Computed values

Crystal	Space group	Case	Method	net spin moment [Bohr magnetons per atom]	experimental value
K6Tl3Hg10VS20	C2	-	r2SCAN meta-GGA	0.00	-
Sc2MnTeO8	No. 65	AFM stacking of FM (001) layers	TPSSh	0.00	-
Mn2Pd4InSn	No. 166	-	r2SCAN meta-GGA	1.11	-
EuB6	No. 221	-	PBE+D3	0.97	net moment 1 μB/atom
PuGa2	P6/mmm	-	rMS-RPBEl	1.91	-
HfPdGe	No. 11	-	r2SCAN meta-GGA	0.00	-
B1 TbTe	-	+2% biaxial strain parallel to (110)	LDA (VWN)	2.78	-
NiGe35Si4	No. 82	-	r2SCAN meta-GGA	0.00	-
Ba4PtAg	C2/c	-	r2SCAN+rVV10	0.07	-
Hf4Co3Ru	No. 139	-	r2SCAN meta-GGA	0.38	-
MgHfO3	No. 161	-	r2SCAN+rVV10	0.00	-
wurtzite AlN	P63mc	-	r2SCAN meta-GGA	0.00	-